DFT results

At the DFT (LDA) level, BaSrZnGa (R3m) shows an E_form of -0.25 eV atom⁻¹.
At the DFT-r2SCAN level, Cu3HfO5 (P-1) shows an E_form of -1.74 eV atom⁻¹.
At the SCAN level, Si5GeSn4 (I-4m2) shows an E_form of 0.19 eV atom⁻¹.
According to r²SCAN, corrected for spin-orbit coupling, marcasite-type osmium diantimonide has an E_form of -0.05 eV atom⁻¹. In the lab, it shows a formation enthalpy of -22.2 kJ/mol (powder, high-temperature direct synthesis calorimetry).
According to AM05, Hf2TaSn (Cmcm) (remark: doubtful: it includes the strain energy of another functional's geometry) has an E_form of -0.24 eV atom⁻¹.
According to DFT-r2SCAN, YbNiAl2 (Cmcm) has an E_form of -0.59 eV atom⁻¹.
According to r²SCAN+U, Na2MnSiO4 (Pc) has an E_form of -2.48 eV atom⁻¹.
According to DFT-r2SCAN, AgPb4 (Ccce) has an E_form of 0.05 eV atom⁻¹.
At the DFT-r2SCAN level, zinc tin phosphide (P-3m1) shows an E_form of -0.17 eV atom⁻¹. Experiment gives ZnSnP2 (I-42d) a formation enthalpy of -86.6 kJ/mol, or -0.224 eV/atom.
According to DFT-r2SCAN, LaYRh4Si4 (P4/mmm) has an E_form of -1.16 eV atom⁻¹.
At the r²SCAN+U level, Ba2Ru7O18 (P-1) shows an E_form of -1.39 eV atom⁻¹.
At the DFT-r2SCAN level, Li2ZnSiTe4 (I-4) shows an E_form of -0.64 eV atom⁻¹.
According to DFT-r2SCAN, NaSr2AgCl6 (R3) has an E_form of -2.22 eV atom⁻¹.
According to SG4, Cs2CeI6 (P-3m1) has an E_form of -1.46 eV atom⁻¹.
At the DFT-r2SCAN level, MgMn4Ge3 (P4/nmm) shows an E_form of -0.18 eV atom⁻¹.
At the DFT-HSE06 level, Bi12SiO20 (I23) shows an E_form of -1.30 eV atom⁻¹.
According to DFT-r2SCAN, BaLa3As3S (P4_2/mcm) has an E_form of -1.95 eV atom⁻¹.
According to DFT-r2SCAN, Fe2Pd4CuPt (Cmmm) has an E_form of -0.17 eV atom⁻¹.
At the BEEF-vdW level, Ni2AgAl4 (R3m) shows an E_form of -0.17 eV atom⁻¹.
At the DFT-r2SCAN level, Sr2PdAu4Sn3 (P-4m2) shows an E_form of -0.57 eV atom⁻¹.
According to r²SCAN+rVV10, Al5Se8 (F-43m) has an E_form of -0.89 eV atom⁻¹.
At the PET-OMAD-S (machine-learned potential) level, CdHg2Zn2S5 (Imm2) shows an E_form of -0.52 eV atom⁻¹.
According to RPA, trinickel boride (Pnma) (on the r2SCAN structure) has an E_form of -0.17 eV atom⁻¹. Experiment gives it a formation enthalpy of -88.9 kJ/mol, or -0.23 eV/atom (orthorhombic, 298 K).
According to DFT-r2SCAN, SrMg2UN4 (Fmm2) has an E_form of -1.14 eV atom⁻¹.
According to DFT-r2SCAN, K2Mn2US6 (C2/m) has an E_form of -1.38 eV atom⁻¹.
At the vdW-DF2 level, titanium oxybromide (Pmmn) shows an E_form of -2.33 eV atom⁻¹.
According to DFT-r2SCAN, LaPtPO (P4/nmm) has an E_form of -2.13 eV atom⁻¹.
According to DFT-r2SCAN, Hf6MoZn5 (Cmmm) has an E_form of -0.24 eV atom⁻¹.
At the r²SCAN+rVV10 level, Ni4Nb2O9 (Pbcn) shows an E_form of -2.03 eV atom⁻¹.
At the r²SCAN+rVV10 level, Cs2CuGaI6 (Pm) shows an E_form of -0.97 eV atom⁻¹.
At the DFT-r2SCAN level, NaNdCu2F8 (I422) shows an E_form of -2.90 eV atom⁻¹.
According to revTPSS, Li3AgTe (P6_3/m) (remark: doubtful: it includes the strain energy of another functional's geometry) has an E_form of -0.46 eV atom⁻¹.